DFT results

| compound | symmetry | system | method | remark | result | observed |
|---|---|---|---|---|---|---|
| NaCl-type CaSe | - | - | DFT (PBE) | - | average volume per atom 26.7 A^3/atom | - |
| CrAsO4 | I4_1md | pH: 7 | a Pourbaix diagram (r²SCAN+U, with tabulated energies of ions and oxides) | - | Pourbaix decomposition energy at pH 7 and 1.23 V 0.23 eV/atom; fraction of non-O, non-H atoms dissolved or released as gas at pH 7 and 1.23 V 100 %; volume of oxygen-bearing solid decomposition products relative to the original volume at 1.23 V and pH 7 0.0 | - |
| Cr8O21 | P1 | element: Li | the filling of voids (a learned potential's choice of filling) | - | number of Li atoms inserted per formula unit 1 | - |
| V3CdN | Pm-3m | - | PET-OMat-S (machine-learned potential) | - | lowest zone-center optical phonon frequency (negative if imaginary) 128.3 cm^-1 | - |
| BAlN2 | R-3m | - | DFT (PBEsol) | - | lowest zone-center optical phonon frequency (negative if imaginary) -465.3 cm^-1 | - |
| Pb4ZnO5 | I-4 | - | r2SCAN meta-GGA | - | magnetic moment per atom 0.00 μB per atom | - |
| KBH4 | F-43m | - | DFT (PBEsol) | - | largest transverse piezoelectric stress coefficient e31,f of a film clamped in plane 0.16 C m⁻²; (e31,f²/ε)_max 0.7 GPa | - |
| NaMgPO4 | P2_1/c | - | r²SCAN+rVV10 | without LO-TO splitting | highest Γ-point phonon frequency 1168 cm^-1 | - |
| NbPd2 | Immm | - | r²SCAN+rVV10 | - | computed bandgap energy 0.00 eV | - |
| In2SeS | R3m | sheet, 1 layer | PET-OMAD-S+D3(BJ) (machine-learned potential) | - | energy of cleavage 0.48 J/m2 | - |
| Sr3NiIrO6 | R-3c | - | r2SCAN meta-GGA | - | ρ_calc 6.87 g/cm^3; E_compound − E_competing phases 10 meV/atom; cohesive energy Ec 5.26 eV/atom | - |
| B2 MgPd | - | ε_biax = +2% in the (001) plane | PET-OMAD-S (machine-learned potential) | - | average volume per atom 15.6 A^3/atom | unstrained MgPd (Pm-3m): volume = 15.78 Å³/atom (diffraction) |
| Na2Ga2S3 | C2/m | - | a fit to the RPA's screening (on r²SCAN's bands) | - | inverse screening length μ 1.19 Å⁻¹ | - |
| MgNi2O4 | I4_1/amd | - | r²SCAN+U | - | ρ_calc 4.90 g/cm^3 | - |
| BaCuBr3 | Ama2 | - | r²SCAN+rVV10 | - | ρ_calc 5.13 g/cm^3; cohesive energy Ec 3.77 eV/atom | - |
| wurtzite CdS | P6_3mc | - | WC | - | computed bandgap energy 1.05 eV | band gap = 2.42 eV |
| NiAs-type MgTe | P63/mmc | - | r2SCAN meta-GGA | - | computed bandgap energy 1.40 eV | MgTe (phase not stated): band gap = 3.49 eV |
| CdFe2Sb2P6O24 | R-3 | - | DFT (PBE) | - | maximum site-projected spin moment 4.070 Bohr magnetons | - |
| Li3AuSe2 | P4_2/mcm | - | HSE06 hybrid DFT | - | computed bandgap energy 2.93 eV | - |
| YCrO4 | I41/amd | bands: r2scan, kelvin: 600 | r²SCAN+DMFT on the frontier bands at 600 K, paramagnetic | - | Eg from paramagnetic frontier-band DMFT 2.8 eV; persistent local magnetic moment along one axis in the paramagnetic state (frontier-band DMFT) 1 Bohr magnetons; instantaneous m_loc along one axis (DMFT, frontier bands) 1 Bohr magnetons | - |
| LiAlSiO4 | Pc | - | DFT (PBE) | - | average volume per atom 11.9 A^3/atom | LiAlSiO4 (Pna21): volume = 11.54 Å³/atom (diffraction) |
| TiRuAl2 | F-43m | - | r2SCAN meta-GGA | - | E_f -0.64 eV/atom | - |
| ZnO | F-43m | -3% uniaxial strain along [111] | SCAN | - | computed direct gap Eg,dir 1.040 eV | unstrained ZnO (zinc blende, F-43m): band gap = 3.27 eV |
| NiIn2 | I4/mcm | - | MACE-MPA-0 (machine-learned potential) | - | average volume per atom 18.9 A^3/atom | - |